{"formula": "monoclinic Sn3MgSr3", "sg": "C2/m", "xc": "r2SCAN meta-GGA", "shear modulus [GPa]": 26, "modulus of elasticity in tension [GPa]": 64}
{"formula": "W0.5Mo0.5S2", "sg": "P6_3/mmc", "case": "substitutionally disordered alloy", "xc": "HSE06 hybrid DFT", "calculated E_gap with SO coupling [eV]": 1.51, "calculated minimum of E_c(k) − E_v(k) over the k-points evaluated [eV]": 2.23, "calculated bowing parameter b of the energy gap [eV]": 0.04, "experimental value": "undoped W0.5Mo0.5S2 (alloy, P63/mmc): band gap = 1.4 eV (photoluminescence at ambient conditions)"}
{"formula": "CdZnAsI", "sg": "R3m", "xc": "r2SCAN+rVV10", "EFG V_zz (Cd) [×10²¹ V/m²]": -14.6, "η_Q(Cd)": 0.00, "EFG V_zz (Zn) [×10²¹ V/m²]": 14.9, "η_Q(Zn)": 0.00, "Zn NQCC (absolute value) [MHz]": 44.1, "highest pure quadrupole resonance frequency of zinc [MHz]": 13.2}
{"formula": "tetragonal Ir2HfLa", "sg": "P4/mmm", "xc": "vdW-DF-cx", "density of states within about 0.2 eV of the Fermi energy [states/eV per atom]": 0.813, "mean magnitude of the group velocity on the Fermi surface [10⁵ m/s]": 3.414}